Calculated properties

r2SCAN+rVV10 with HSE06 band edges gives the P42/mmc PtS(110)/R-3 CaPdF6(11-20) interface a valence offset (film less substrate) of 3.42 eV and a conduction offset (film less substrate) of 0.55 eV.
r2SCAN meta-GGA gives CaPd5Zr4 (space group P4/mmm, no. 123) a bulk modulus of 107 GPa.
r2SCAN meta-GGA gives Ir3Ge7-type molybdenum antimonide an electron phonon coupling lambda of 1.24, a three lowest branches share of lambda of 28 %, a superconducting temperature of 10 K, a superconducting temperature anisotropic of 11 K, a superconducting temperature by McMillan's formula of 10 K and a superconducting temperature by Allen and Dynes formula of 11 K. Measurements on it find an electron–phonon coupling constant of 0.57 (polycrystal, by McMillan's formula, McMillan equation) and a superconducting temperature of 2.35 K (in the slightly tetragonal phase below 53 K, by heat capacity, on a single crystal).
HSE06 hybrid DFT gives the point defect Ag_i in melt-quenched amorphous In–Ga–Zn–O (14.3 at.% In, 14.3 at.% Ga, 14.3 at.% Zn and 57.1 at.% O) (site-averaged) (remark: this method missed its lab check; a learned potential made the glass) a vertical level above valence band (charge +2 to +1) of 2.22 eV and a vertical level below conduction band (charge +2 to +1) of 0.47 eV.
r2SCAN with HSE06 band edges gives Ti substituting for Al (Ti(Al)) in Al2Ba2O5 (space group Imma, no. 74) (at (0, 0, 0), Wyckoff 4a) (remark: The perfect crystal gains by a distortion that a defect or a carrier set off in another calculation, so it is probably unstable at 0 K, and these numbers are for the undistorted form; Its formation energy is below zero at every Fermi level, so either the crystal takes up this defect in bulk, or a competing phase that would limit it isn't listed) a zero phonon line (hole capture at charge 0) of 3.30 eV, a relaxation energy (hole capture at charge 0) of 1.20 eV, a mean phonon energy (hole capture at charge 0) of 62 meV, a lower bound on the Huang Rhys factor (hole capture at charge 0) of 19.4, a classical barrier to nonradiative capture (hole capture at charge 0) of 0.93 eV and an emission peak if radiative (hole capture at charge 0) of 2.11 eV.
r2SCAN meta-GGA predicts that In2LaRh4Y (space group P-6m2, no. 187) has a states at the Fermi level of 0.52 per eV per atom.
r2SCAN+rVV10 predicts that a P63/m Si3N4(10-10)/R-3m Bi2GeTe4(0001) junction has a work of separation of 0.710 J/m², a shortest distance across of 2.19 Å and an interface dipole of 0.697 eV.
r2SCAN meta-GGA predicts that Cu3Ga3Se8Si (space group P-4, no. 81) has an electron Frohlich coupling of 0.216, an electron polaron binding of 6.6 meV, an electron polaron mass of 0.15 m_e, a hole Frohlich coupling of 0.537, a hole polaron binding of 17 meV and a hole polaron mass of 0.91 m_e.
r2SCAN meta-GGA gives CaCe2N5P (space group I4/mcm, no. 140) a distance to the next valence band of 0.21 eV.
r2SCAN+rVV10 predicts that Ba7O21Ta6 (space group P63/mmc, no. 194) has a density of 8.19 g/cm³, an energy above competing phases of 29 meV/atom and a cohesive energy of 7.00 eV/atom.
r2SCAN with HSE06 band edges gives Mn on Ga's site in GaAl7O12 (space group R-3) a unpaired electrons (charge +1) of 3, a unpaired electrons (charge 0) of 4, a unpaired electrons (charge -1) of 5 and a unpaired electrons (charge -3) of 5.
PET-OMat-S (machine-learned potential) predicts that ordered NiSn1.25Ge0.75 (space group P-43m, no. 215) has a lowest optical phonon at the zone centre (negative if imaginary) of 35.66 cm⁻¹.
HSE06 hybrid DFT gives Br2SeSi (space group Pna21, no. 33) a calculated least direct gap of 4.72 eV.
PET-OMat-S (machine-learned potential) predicts that AuInSn2 (space group I-4m2, no. 119) (in the unit cell of AuAg2In) (remark: without LO-TO splitting) has a highest zone-center phonon of 199 cm⁻¹.
r2SCAN meta-GGA gives C4CrMo2W (space group Pmm2, no. 25) (Pmm2-type order, 67% pairs of dissimilar atoms) a lattice constant a of 2.879 Å, a lattice constant b of 5.553 Å, a lattice constant c of 4.966 Å, a density of 9.953 g/cm³ and a mean distance to the nearest neighbour of 2.139 Å.
r2SCAN meta-GGA predicts that Au2BaZn3 (space group C2/m, no. 12) has a formation energy of -0.45 eV per atom.
r2SCAN meta-GGA predicts that lanthanum scandium borate (space group C2/c, no. 15) has a formation energy of -3.30 eV per atom.
r2SCAN meta-GGA gives AlCuMg2Se4 (space group I-42m, no. 121) an elastic constant (C11) of 75.3 GPa, an elastic constant (C12) of 49.2 GPa, an elastic constant (C13) of 49.7 GPa, an elastic constant (C33) of 80.1 GPa, an elastic constant (C44) of 29.1 GPa and an elastic constant (C66) of 33.2 GPa.
r2SCAN meta-GGA gives Fe14GeMo (space group Cmmm, no. 65) a magnetisation of 2.11 T and a spin polarisation at Fermi level of -28 %.
r2SCAN meta-GGA gives AuCu5Y6 (space group Cmmm, no. 65) a formation energy of -0.34 eV per atom.
r2SCAN+U+rVV10 gives CrF4H4N (space group P42/mbc, no. 135) a volume of 8.6 Å³ per atom.
r2SCAN meta-GGA predicts that Co2Fe7Y3 (space group R-3m, no. 166) has a calculated band gap of 0.00 eV.
r2SCAN+rVV10 predicts that Sr2LaAgTe4 (space group P2/m) has a volume of 34.3 Å³ per atom.
r2SCAN meta-GGA predicts that the (001) surface of CrLaSe3 (space group Pnma, no. 62) (outermost layer Se, subsurface La) has a tensile surface stress averaged over directions of 0.3 N/m.